* Pb2ZrSnSe6 (space group Cm): HSE06@PBE calculated VBM–CBM gap 1.38 eV
* Na3YCl6 (space group No. 148): r²SCAN+rVV10 ε(0) 5.4
* hexagonal Laves phase ReBe2: anisotropic Eliashberg theory in PBEsol anisotropic Eliashberg T_c 0.9 K
* SnSbSF3 (space group No. 6): r²SCAN with independent particles and HSE06's gap high-frequency dielectric constant ε_∞ in the independent-particle approximation 4.29, Abbe coefficient 12.7, polarization anisotropy of the absorption onset 0.34 eV, maximum theoretical power conversion efficiency (PCE) of a solar absorber layer 500 nm thick 2.4 %, α at λ = 589 nm 0.00 per μm
* RbNbTe2 (space group P63/mmc): DFT (PBE) density 6.01 g cm⁻³, decomposition energy (negative if stable) 57 meV/atom, atomization energy per atom 3.76 eV atom⁻¹
* Al4SbP3 (space group No. 215): DFT (PBEsol) calculated VBM–CBM gap 0.43 eV
* Ru3Al2 (space group No. 139): DFT (r2SCAN) planar-surface α_s 39 %, localised surface plasmon Q factor (−ε_1/ε_2) for 800 nm light 0.00, 800 nm reflectivity 64 %, luminous transmittance in daylight (10 nm film) 18 %
* Ca2HgN (space group No. 63): r²SCAN+rVV10 ratio of the second-largest to the largest principal plasma energy 0.69
* zinc-blende ZnS (space group F-43m), +1% biaxial strain in the (001) plane: MACE-MPA-0 (machine-learned potential) mean atomic volume 20.4 Å³ per atom [measured: unstrained ZnS (F-43m): volume 19.09 Å³/atom (diffraction)]
* SrIrIn2 (space group No. 63): DFT (r2SCAN) density 8.71 g cm⁻³, decomposition energy (negative if stable) -43 meV/atom, atomization energy per atom 3.96 eV atom⁻¹, N(E_F) 0.49 per eV per atom
* 2H delafossite CuInO2, Pd substituting for Cu, site fraction 1/8: hybrid DFT (HSE06) calculated maximum gap around the Fermi energy 1.336 eV, calculated highest occupied to lowest unoccupied eigenvalue gap 1.336 eV, net magnetic moment of the simulation cell (spin only) 1 Bohr magnetons, largest local magnetic moment (spin contribution) 0.671 Bohr magnetons
* CsKAsP2 (space group No. 69): hybrid DFT (HSE06) calculated VBM–CBM gap 0.94 eV
* Li2EuNbO2N2 (space group No. 42): DFT (PBEsol) f → unoccupied band transition energy within Hubbard-I 7.6 eV
* HfZr2N3 (space group No. 139): DFT (PBEsol) mean atomic volume 11.6 Å³ per atom
* SbBr4Cl (space group No. 2), gap: HSE06, wavelength: 589, thickness: 500: an independent-particle absorption spectrum (r²SCAN+D4, shifted to HSE06's gap) calculated energy of the absorption threshold above the fundamental gap 0.09 eV, n(589 nm) 2.86, birefringence at 589 nm 1.048
* Bi2S3 (space group No. 164), temperature: 300, bands: hse06, carriers: electrons, doping: 19: strained cells' levels (r²SCAN, without spin-orbit coupling) conduction-band deformation potential 4.4 eV
* NaLiIn2 (space group No. 216): DFT (PBE) formation energy per atom -0.19 eV atom⁻¹
* Ti3CdC (space group Pm-3m): DFT (r2SCAN) mean atomic volume 15.1 Å³ per atom
* KB3O5 (space group No. 19): r²SCAN+rVV10 magnetization M 0.00 μB per atom
* 1T-PtSe2 (space group No. 164), 2D slab, 1L: DFT (PBE) (remark: doubtful: it includes the strain energy of another functional's geometry) cleaving energy -0.11 J/m^2
* L10 MnIr (space group P4/mmm): DFT (r2SCAN) magnetization M 0.00 μB per atom
* KAlO2 (space group No. 122): r²SCAN, of the electrons alone, at long wavelengths refr. index 1.606, optical birefringence 0.006 [measured: KAlO2 (cubic, Fd-3m): refractive index 1.603 (single crystal, at 589 nm)]
* GdBi2O4Cl (space group No. 123): r²SCAN+rVV10 mean atomic volume 16.7 Å³ per atom [measured: volume 16.75 Å³/atom (diffraction)]
* Sc2Ga5Sn (space group No. 123): DFT (r2SCAN) density 6.34 g cm⁻³, decomposition energy (negative if stable) 56 meV/atom, atomization energy per atom 3.62 eV atom⁻¹, N(E_F) 0.32 per eV per atom
* Ca2AlNbO6 (space group No. 14): DFT (PBE) density 4.34 g cm⁻³, decomposition energy (negative if stable) -5 meV/atom, atomization energy per atom 6.29 eV atom⁻¹
* RbBrCl (space group No. 139): r²SCAN+rVV10 magnetization M 0.00 μB per atom
* SrLaF5 (space group No. 123): r²SCAN+rVV10 density 5.60 g cm⁻³, decomposition energy (negative if stable) 90 meV/atom, atomization energy per atom 5.87 eV atom⁻¹
* FePS (space group No. 14): r²SCAN+rVV10 formation energy per atom -0.54 eV atom⁻¹
* GeBrF5 (space group No. 15): r²SCAN+rVV10 mean atomic volume 15.1 Å³ per atom
* MnRhO3 (space group No. 9): r²SCAN+U density 6.55 g cm⁻³, N(E_F) 0.071 per eV per atom
* maricite-type AgMgVO4: r²SCAN+rVV10 density 4.96 g cm⁻³, decomposition energy (negative if stable) 8 meV/atom, atomization energy per atom 5.30 eV atom⁻¹
* B2AlN3 (space group No. 119): DFT (r2SCAN) (remark: doubtful) effective mass of electrons 0.42 m₀